DFT results

| Compound | Symmetry | System | measured | Method | n_BSE(589 nm) |
|---|---|---|---|---|---|
| YGeTaO6 | P312 | - | - | HSE06+BSE | 2.132 |
| GeF2 | P4/nmm | - | - | HSE06+BSE | 2.296 |
| CN | Pnnm | +0.8% biaxial strain in the (010) plane | CN (Pbca): refractive index = 1.462 (film, at 670 nm, 100 K, two-laser interferometry) | HSE06+BSE | 2.286 |
| K2NiF4-type Ba2ZrO4 | - | +6.75% shear strain between [110] and [001] | - | HSE06+BSE | 2.171 |